Computed values

compound, symmetry, system, method, remark, result, experiment
FeCoAlGe, #216, -, r2SCAN meta-GGA, -, maximum local magnetic moment 1.24 μ_B; magnetisation μ0M 0.00 T; abs(P(EF)) 0.00 %; energy of the lowest non-ferromagnetic order relative to the ferromagnetic state -87 meV per magnetic atom, -
ordered In0.8Al0.2P0.6Sb0.4, #44, pressurized to 2 GPa, HSE06 hybrid DFT, -, average volume per atom 27.2 Å^3/atom, -
Nb2NiAu, P4/mmm, -, r2SCAN meta-GGA, -, real part of the dielectric function at 633 nm -9.8; absorptive part ε2 of the complex permittivity for 633 nm light 18, -
platinum pernitride (PtN2), #205, ε_biax = -0.5% in the (111) plane, N12, -, hole effective mass (harmonic mean over directions) 0.269 m0; E(ε) − E(0) 0.886 meV atom⁻¹; half-trace of the in-plane stress tensor (compression negative) -2.719 GPa, -
Mg2FeO4, #65, -, r2SCAN+U, -, E_form -2.30 eV/atom, -
Mn5Ge3(11-22) slab, #193, -, r2SCAN meta-GGA, -, surface energy per unit area 1.20 J/m², -
C18H24Br4I2S8, C2/m, -, r2SCAN+rVV10, -, computed min. direct gap 0.68 eV; computed band gap in the presence of spin-orbit coupling 0.55 eV, -
AsSe2, C2, -, r2SCAN+rVV10, -, E_exf per unit area 17.9 meV/Å², -
YCrTiO5, Pbam, at 600 K, r2SCAN+U, -, median phonon mean free path for heat conduction 12 nm; κ-weighted median phonon speed 3.8 km/s; median phonon scattering time for heat-carrying modes 2.3 ps, -
FeNi2, #62, -, r2SCAN + SOC, -, net spin magnetization 1.58 T, "FeNi2 (alloy, Fm-3m): saturation moment per atom 1.444 μB (2 K, SQUID)"
radium fluoride (RaF2), #225, -, r2SCAN meta-GGA, -, elastic shear modulus 22.2 GPa; E 58.7 GPa; Poisson's ratio (μ) 0.32; density ρ 6.72 g/cm^3; incompressibility K 55.5 GPa; universal anisotropic index 0.04, density 6.75 g/cm³ (C1)
NaPbNpBr6, P-31c, -, r2SCAN+rVV10 shifted to the HSE06 gap, -, "RI at 589 nm (polarization ⊥ c) 1.92; n (E ∥ c, λ = 589 nm) 1.90", -
Sc4C2AsS, P-6m2, -, r2SCAN meta-GGA, -, perceptual lightness L* 70; a* value -3; CIELAB b* -2; chroma in the CIE L*a*b* colour space 4, -
NiSi(001) [Pnma] grown on ScAlN2(010) [Pmc21] [wurtzite (10-10)], -, -, r2SCAN+rVV10, -, shortest interfacial contact distance 1.78 Å; interface dipole barrier 2.50 eV, -
TbMn6Sn6, #191, 119Sn Mössbauer parameters, r2SCAN meta-GGA, -, mean isomer shift δ with respect to CaSnO3 or SnO2 1.93 mm/s, -
Pt3AuB, #12, -, r2SCAN meta-GGA, -, C44 20.3 GPa; C55 21.9 GPa; C66 65.7 GPa; C15 0.0 GPa; C25 4.8 GPa; C35 -7.3 GPa, -
Ca2BN2Cl, #62, conduction-band electrons, r2SCAN + SOC, -, maximum PF/τ at 300 K 8.1 ×10¹⁰ W/(m K² s); maximum PF/τ at 900 K 26 ×10¹⁰ W/(m K² s), -
zinc-blende Si0.5Ge0.5, -, +0.75% uniaxial strain parallel to [110], r2SCAN meta-GGA, -, "lowest Γ-point phonon frequency excluding acoustic modes (imaginary reported as negative) 412.2 cm^-1; κl,avg (300 K) 127.3 W m⁻¹ K⁻¹; directionally averaged lattice thermal conductivity at 300 K without isotope scattering 192.7 W m⁻¹ K⁻¹", -
HfRh3 on CdSe(000-1), -, -, r2SCAN with HSE06 band edges, this method failed its lab check, n-SBH 0.00 eV; p-SBH 1.42 eV, -
KCu4P3, #166, -, HSE06 hybrid DFT, -, average volume per atom 17.6 Å^3/atom, -
BaNiTeO6, P312, -, r2SCAN+U, -, electron Fröhlich coupling constant 3.32; polaronic binding energy of a conduction electron 141 meV; polaron-renormalized electron effective mass 3.8 m0; hole Fröhlich coupling constant 4.77; polaronic binding energy of a hole 210 meV; hole polaron effective mass 15 m0, -
ordered Hg0.125Cd0.375Zn0.5Te, #160, +3.6% [0001]/[1-100] shear strain, DFT (PBEsol), -, hole effective mass (harmonic mean over directions) 0.131 m0; E(ε) − E(0) 2.061 meV atom⁻¹; τ 0.589 GPa, -
TiNi15Al4, P4/mmm, -, r2SCAN meta-GGA, -, average volume per atom 11.0 Å^3/atom, -
wurtzite boron phosphide, #186, -1.6% uniaxial strain parallel to [11-20], DFT-LDA, -, average volume per atom 11.2 Å^3/atom, unstrained BP (F-43m): volume 11.77 Å³/atom (diffraction)